DFT results

Compound; Symmetry; System; Functional; Remark; Result; experimental value
rutile germania; P42/mnm, No. 136; N–F complex (N(O)–F(O)); HSE; "F_O–N_O(+6) may not be converged; the host may rearrange around F_O–N_O(+6); N_O(+5) can rearrange into a lower defect; N_O(+5) may not be converged; the host may rearrange around N_O(+5)"; binding energy E_b for F(O) (q = +1) + N(O) (q = +5) ⇌ (F(O)–N(O)) (q = +6) (positive means attraction) -1.08 eV; -
Mg2PdO4; Cmmm; electrons; r2SCAN with spin–orbit coupling; -; "thermoelectric power (TEP) at room temperature with doping of 1e+18 per cubic centimetre -625 μV K⁻¹; thermoelectric power (TEP) at room temperature with doping of 1e+19 per cubic centimetre -428 μV K⁻¹; thermoelectric power (TEP) at room temperature with doping of 1e+20 per cubic centimetre -236 μV K⁻¹; thermoelectric power (TEP) at room temperature with doping of 1e+21 per cubic centimetre -85 μV K⁻¹"; -
AuLa4Rh3; Pmm2, No. 25; -; r²SCAN; -; "5d-projected local density of states at the Fermi level per eV per lanthanum atom 0.68; 4f-projected local density of states at the Fermi level per eV per lanthanum atom 0.062; 4d-projected local density of states at the Fermi level per eV per rhodium atom 0.19; 5d-projected local density of states at the Fermi level per eV per gold atom 0.047"; -
MnPS3 (manganese phosphorus trisulfide); P-31m, No. 162; -; r2SCAN+rVV10; -; volume per atom 20.5 Å³ per atom; -
BaCoF6Sr; P-31c, No. 163; -; r2SCAN+U; -; "5p-projected electron count per Ba site in the occupied bands 5.9; DOS-weighted average of E − E_VBM over occupied Ba 5p states -10.80 eV; 3d-projected electron count per Co site in the occupied bands 7.1; DOS-weighted average of E − E_VBM over occupied Co 3d states -2.07 eV; 2p-projected electron count per F site in the occupied bands 5.8; DOS-weighted average of E − E_VBM over occupied F 2p states -3.41 eV"; -
C6H8Cl3NO; P21/c, No. 14; -; r2SCAN+rVV10; -; splitting of the top two valence bands 0.00 eV; -
Be2SnGeP4; I-4; Sn vacancy, in the growth that favours it most; r2SCAN with HSE06 band edges; -; "defect formation energy at the valence band maximum (q = +2) 1.81 eV; defect formation energy at the valence band maximum (q = +1) 1.80 eV; defect formation energy at the valence band maximum (q = 0) 2.29 eV; defect formation energy at the valence band maximum (q = -2) 6.13 eV; defect formation energy at the valence band maximum (q = -3) 7.73 eV"; -
NbP (001) grown on Hf5Te4 (110); -; -; r2SCAN+rVV10; -; shortest distance across the interface 2.67 Å; -
α-strontium metasilicate; -; ε_biax = -0.5% in the (010) plane; r²SCAN; -; volume per atom 14.9 Å³ per atom; unstrained SrSiO3 (C2/c): volume 14.87 Å³/atom (293 K, diffraction)
InNb6Ti; Pm-3, No. 200; -; r²SCAN; -; bulk modulus B 162 GPa; -
Ni2ScY5Zn4; C2/m, No. 12; ε_biax = +3% in the (001) plane; optB88-vdW; -; mean density of states in a window of roughly ±0.4 eV centred on E_F 0.761 states/eV per atom; -
CdN2Zr; I41/amd, No. 141; uniaxial [001] strain of +1.5%; HSE; -; "calculated E_g (direct) 2.598 eV; strain-induced change in total energy 0.956 meV atom⁻¹; uniaxial stress (+ tensile, − compressive) 1.699 GPa"; -
Co3La4Ni; Pmm2, No. 25; -; r²SCAN; -; "average QTAIM charge of La 1.09 e; average QTAIM charge of Co -1.06 e; average QTAIM charge of Ni -1.18 e"; -
wurtzite-stannite CdGeLi2S4; -; -; RPBE; -; ΔE_f -0.84 eV atom⁻¹; -
Ag3Cl2F6V; C2/m, No. 12; -; r2SCAN shifted to the HSE06 gap; -; "index of refraction at 589 nm along a principal axis tilted 3° from a 0.96; b-axis refractive index at 589 nm 0.99; 589 nm index of refraction with vibration direction nearly normal to (001) 1.62"; -
FeInMn2N; P4/mmm, No. 123; neutral Fe-on-In antisite defect (Fe(In)), calculated in a cell of 30 atoms; r2SCAN+rVV10; -; "mean density of states in a window of roughly ±0.4 eV centred on E_F 0.462 states/eV per atom; spin polarization ratio near the Fermi energy -38.60 %; total spin moment m_s of the cell 57.23 μ_B; maximum site-projected spin moment 3.317 μ_B"; -